- CH6MnN10 [P21/c]: r²SCAN+rVV10 K0 20 GPa
- As2Se2Te [R-3m]: r²SCAN+rVV10 arsenic electric field gradient (Vzz) 0.79 ×10²¹ V/m², quadrupole asymmetry parameter for arsenic 0.00, abs(CQ) for As 5.91 MHz, frequency of the uppermost As NQR line 2.95 MHz, tellurium electric field gradient (Vzz) 16.4 ×10²¹ V/m², quadrupole asymmetry parameter for tellurium 0.00
- BGO (bismuth germanate), Ru substitutional on Bi, 1 in 8: MS-PBEl total spin moment per cell 1 μB, largest single-site spin moment (m_max) 0.845 μB
- LaMg9Zn3 [C2/m]: r2SCAN N_5d(EF) of La in states/(eV·La atom) 0.99, N_4f(EF) of La in states/(eV·La atom) 0.092, N_3d(EF) of Zn in states/(eV·Zn atom) 0.004
- Ni12Sb3Sn [P4/mmm]: r2SCAN Fermi-level density of states 0.76 per eV per atom
- S2SnTe2Zr [P3m1], In substitutional on Sn (next to 6 S), 1 in 8: r²SCAN+D3(BJ) substitution energy -0.64 eV
- yttrium pentaphosphide [P2_1/m], hole-type charge carriers: HSE06 + spin-orbit coupling 300 K Seebeck coefficient when doped to 1e+18 carriers per cubic centimeter 450 μV K⁻¹, 300 K Seebeck coefficient when doped to 1e+19 carriers per cubic centimeter 257 μV K⁻¹, 300 K Seebeck coefficient when doped to 1e+20 carriers per cubic centimeter 99 μV K⁻¹, 300 K Seebeck coefficient when doped to 1e+21 carriers per cubic centimeter 49 μV K⁻¹
- EuHCl [P4/nmm], +1% uniaxial strain along [110], other dimensions held: MVS largest single-site spin moment (m_max) 6.627 μB
- fcc Pd (111)/tetragonal FePd (101), lattice match 2: r²SCAN+rVV10 interface separation energy 4.26 J/m², shortest distance across the interface 2.63 angstrom, work function of Pd minus that of FePd 0.702 eV
- AgCrGe2 [Cmmm]: r2SCAN maximum local moment m_max 3.18 μB, saturation magnetisation μ_0M_s 0.01 T, Fermi-level spin polarization magnitude 3 %
- cubic Mo3Ga (110)/cubic BAs (110): r²SCAN+rVV10 (remark: this method failed a lab check: work of separation) interface separation energy 3.14 J/m²
- AlInP2 [I-42d], P self-interstitial: r²SCAN with HSE06 band edges (remark: further charges may be stable) N_unpaired (q = +3) 0.00, N_unpaired (q = +1) 0.00, N_unpaired (q = 0) 1, N_unpaired (q = -1) 0.00
- Ba3GeO5 [I4/mcm], hole-type charge carriers: HSE06 + spin-orbit coupling 600 K Seebeck coefficient when doped to 1e+18 carriers per cubic centimeter 797 μV K⁻¹, 600 K Seebeck coefficient when doped to 1e+19 carriers per cubic centimeter 598 μV K⁻¹, 600 K Seebeck coefficient when doped to 1e+20 carriers per cubic centimeter 400 μV K⁻¹, 600 K Seebeck coefficient when doped to 1e+21 carriers per cubic centimeter 202 μV K⁻¹
- BaLuCuFeO5 [P4mm]: r²SCAN+U energy above hull (E_hull) 5 meV per atom, density ρ 7.43 g/cm³
- CoFe3Ti4 [Pmmm]: r²SCAN + spin-orbit coupling net spin magnetization 0.13 T
- Fe4Ga [I4/m]: r2SCAN (remark: has imaginary modes) most negative phonon frequency -58 1/cm, maximum phonon frequency 309 1/cm
- Gd2CuO4 [I4/mmm]: r²SCAN0 atomic volume 12.7 Å³ per atom [lab value: volume 12.85 Å³/atom (diffraction)]
- Cu3O6Pt [R3], at 600 K: r2SCAN median mean free path of heat carriers 17 nm, median velocity of the phonons responsible for heat conduction 3.0 km/s, κ-weighted median phonon relaxation time 4.9 ps
- In2Sc3Te6 [C2/m]: r²SCAN+rVV10 mean imaginary part of the interband dielectric function from 800 to 2500 nm 3.5
- Hg5MgS2Te4 [P3m1]: MACE-MPA-0 (machine-learned potential) (remark: without LO-TO splitting) ω_max(Γ) 255 1/cm
- CoMo [P2_1/m], (010) facet: r2SCAN E_surf 2.62 J/m²
- alpha-Al2O3 [R-3c], Ge on Al's site next to Zr on Al's site: HSE06 (remark: some electrons of Ge_Al–Zr_Al(-3) may be the host's own) E_bind (Ge_Al[2-] + Zr_Al[-] ⇌ (Ge_Al–Zr_Al)[3-], energy released on pairing) 1.25 eV
- Na3Ce3PaS8 [R-3m]: r²SCAN+rVV10 shifted to the HSE06 gap theoretical absorption onset relative to the band gap 0.09 eV, direct absorption edge (α = 10 μm⁻¹) 1.79 eV, 589 nm absorption coefficient due to k-conserving transitions 7.9 per μm, ideal solar cell efficiency for a 0.5 μm thick absorber with direct absorption only 25.7 %
- K4PuSe8Y3 [R-3m]: r²SCAN+rVV10 atomic volume 28.9 Å³ per atom